{"formula": "orthorhombic BaMg2O3", "sg": "Cmc2_1", "xc": "DFT-HSE06", "calculated minimum direct band gap [eV]": 5.14, "density [g cm⁻³]": 4.30, "formation energy with respect to competing phases [meV/atom]": 76}
{"formula": "Hf15Zr", "sg": "P-6m2", "xc": "DFT-r2SCAN", "heat of formation [eV/atom]": 0.0}
{"formula": "r-BS", "sg": "R-3m", "xc": "DFT-HSE06", "calculated energy gap [eV]": 2.9, "measured": "optical gap 3.1 eV (rhombohedral (r-BS), powder, absorption onset at 400 nm, p-type, UV-vis absorption)"}
{"formula": "rhombohedral Ca2Pd3Cu (10-11) surface", "sg": "R-3m", "xc": "DFT-r2SCAN", "surface energy per unit area [J m-2]": 1.2}
{"formula": "orthorhombic MgZnF4", "sg": "Pnc2", "xc": "DFT-r2SCAN", "B/G": 2.44, "longitudinal wave velocity [km s⁻¹]": 6.28, "v_t [km s⁻¹]": 3.23, "average sound velocity [km s⁻¹]": 3.62, "θ_D [K]": 484, "glass limit of κ_lat [W/(m K)]": 1.4}
{"formula": "Cs2CuMnCl6", "sg": "I4/mmm", "xc": "DFT-PBEsol", "bulk modulus [GPa]": 16}
{"formula": "triclinic Ag3Zn2Al3", "sg": "P-1", "xc": "DFT-r2SCAN", "elastic stiffness constant C24 [GPa]": -2.0, "elastic stiffness constant C25 [GPa]": 2.2, "elastic stiffness constant C26 [GPa]": 2.2, "elastic stiffness constant C34 [GPa]": -0.5, "elastic stiffness constant C35 [GPa]": 0.8, "elastic stiffness constant C36 [GPa]": -3.2}
{"formula": "CsCl-type NiIn", "xc": "DFT-r2SCAN", "energy width of the hyperbolic regime [eV]": 0.00, "chroma C*": 16, "CIELAB L*": 74, "a*": -7, "b*": 15, "smallest principal value of ħω_p [eV]": 6.98}
{"formula": "hexagonal Mg4Rh2SnSi", "sg": "P-6m2", "xc": "DFT-r2SCAN", "density of states at the Fermi level [per eV per atom]": 0.25}
{"formula": "monoclinic Y4NiSeS2", "sg": "P2/m", "xc": "DFT-HSE06", "calculated energy gap [eV]": 0.0}
{"formula": "rhombohedral GaS", "sg": "R-3m", "case": "(10-10) in-plane biaxial strain of +2%, no out-of-plane cell relaxation", "xc": "r2SCAN+D3(BJ)", "calculated energy gap [eV]": 2.0, "measured": "GaS (3-layer polytype, R-3m): band gap 2.55 eV (film, room-temperature photoluminescence)"}
{"formula": "zircon-type ScVO4", "case": "scandium vacancy", "xc": "r2SCAN with HSE06 band edges", "E_ZPL (electron capture, initial charge +1) [eV]": 2.66, "classical energy barrier to non-radiative electron capture by the defect in charge state +1 [eV]": 0.01}